Computed values

Crystal  Symmetry  Case  Theory  Remark  Result  measured
cubic Nb6IrSb  Pm-3, #200  -  DFT-r2SCAN  -  DOS at the Fermi level (SOC included) 0.98 per eV per atom  -
tetragonal gadolinium vanadate (GdVO4)  I41/amd, #141  -  HSEsol  -  formation enthalpy -3.2 eV/atom  -
sulvanite-type copper vanadium telluride  -  F-on-Te substitution (F_{Te}), in the growth that favours it most  r²SCAN+rVV10 with HSE06 band edges  -  defect formation energy E^f for a mid-gap Fermi level 2.25 eV  -
rhombohedral Ba2Pt6GaSi  R-3m, #166  -  DFT-r2SCAN  -  lightness in the CIE L*a*b* color space 76; CIELAB a* 2; colour coordinate b* -3; CIE 1976 a,b chroma 3  -
orthorhombic Ba2AgSb3  Fmmm, #69  -  r²SCAN+rVV10  -  barium 5d density of states at the Fermi energy per eV per barium atom 0.18; silver 4d density of states at the Fermi energy per eV per silver atom 0.026; antimony 5s density of states at the Fermi energy per eV per antimony atom 0.049; antimony 5p density of states at the Fermi energy per eV per antimony atom 0.36  -
tetragonal Cu2Au2Bi  P4/mbm, #127  -  DFT-r2SCAN  -  optical dielectric constant (real part, 633 nm) -10; imaginary part of the dielectric constant at a wavelength of 633 nm 24  -
monoclinic Ti3NbW2C6  C2/m, #12  -  DFT-r2SCAN  -  r2SCAN logarithmically averaged phonon energy ħω_log 24.1 meV; r2SCAN London penetration depth λL in the clean limit 52 nm; ξ0 (clean limit, r2SCAN) 34 nm; r2SCAN superconducting gap anisotropy on the Fermi surface 31 %; twice the first moment of the Eliashberg function α²F(ω) in r2SCAN 1390 meV²; depairing critical current density in the clean limit 111 MA/cm²  -
bcc gold  -  -  DFT (LDA)  -  mean atomic volume 17 Å³ per atom  Au (Fm-3m): volume = 16.88 Å³/atom (293 K, diffraction)
monoclinic C4H3N3  Pc, #7  at 6 GPa  HSE06+D3(BJ)  -  mean atomic volume 8 Å³ per atom  C4H3N3 (Pc) at ambient pressure: volume = 10.74 Å³/atom (158 K, diffraction)
ScPd3Au2  Cmmm  -  DFT-r2SCAN  -  ρλ product along the least favorable axis 25.3 ×10⁻¹⁶ Ω m²  -
monoclinic CaAu6  C2/c, #15  -  DFT-r2SCAN  -  density of states at the Fermi level 0.30 per eV per atom  -
tetragonal Cd2OSe  I-42d, #122  F-on-Se substitution (F_{Se})  r²SCAN with HSE06 band edges  Its formation energy is below zero at every Fermi level, so either the crystal takes up this defect in bulk, or a competing phase that would limit it isn't listed  (0/+1) defect level above the top of the valence band 0.83 eV; (0/+1) defect level below the bottom of the conduction band 0.01 eV  -
tetragonal Ba3Ti2S6  I4/mmm, #139  +0.5% biaxial strain in the (001) plane  DFT-r2SCAN  doubtful: the k-mesh, or the interpolation on it, may be too coarse  softest optical mode frequency at q = 0 (negative if unstable) -87.78 cm⁻¹  -
I41md NbP(001) on I4/mmm Th2N2Te(103)  -  -  r²SCAN+rVV10  -  shortest nearest-neighbour distance across the interface 2.04 angstrom  -
tetragonal SmLuSi  I4/mmm, #139  -  SevenNet-l3i5 (machine-learned potential)  -  formation enthalpy -0.6 eV/atom  -
cubic rubidium hexafluoronickelate(IV) (Rb2NiF6)  Fm-3m, #225  hole transport  r²SCAN+U+SOC  The holes are so heavy that they may hop rather than move in bands, which the calculation assumes  S at carrier concentration 1e+18 cm⁻³ and T = 900 K 964 uV/K; S at carrier concentration 1e+19 cm⁻³ and T = 900 K 766 uV/K; S at carrier concentration 1e+20 cm⁻³ and T = 900 K 567 uV/K; S at carrier concentration 1e+21 cm⁻³ and T = 900 K 369 uV/K  -
Cs2Mo15S19  R-3c  -  DFT-r2SCAN  -  density of states at the Fermi level 0.40 per eV per atom  -
rhombohedral Ni3MnSe6  R3, #146  -  DFT-r2SCAN  -  C15 2.8 GPa  -
rock-salt RbH  Fm-3m  interstitial Rb, in equilibrium with the phases into which the crystal would decompose  r²SCAN+rVV10 with HSE06 band edges  -  formation energy in the +1 charge state with the Fermi level at the valence band maximum -0.71 eV; formation energy in the 0 charge state with the Fermi level at the valence band maximum 3.06 eV  -
orthorhombic SnPbGe4  Imm2, #44  +6.75% shear strain between [010] and [100]  MGGAC  -  density of electronic states g(E) within roughly 0.2 eV on either side of the Fermi level 0.085 states/eV per atom  -
Ba8Mn8O21  Pm  -  r²SCAN+U  -  formation enthalpy -2.6 eV/atom  -
rhombohedral Ba2CoAl  R3m, #160  on the lattice of Ba2CoGa  DFT-r2SCAN  -  density of electronic states g(E) within roughly 0.2 eV on either side of the Fermi level 1.149 states/eV per atom; average electron speed at the Fermi level 2.068 10⁵ m/s  -
AcScIrO6  P312  -  DFT-r2SCAN  -  Weiss temperature -136 K  -
monoclinic SrCaAs4O8  Cm, #8  -  mBJ  -  calculated direct gap Eg,dir 4.755 eV  -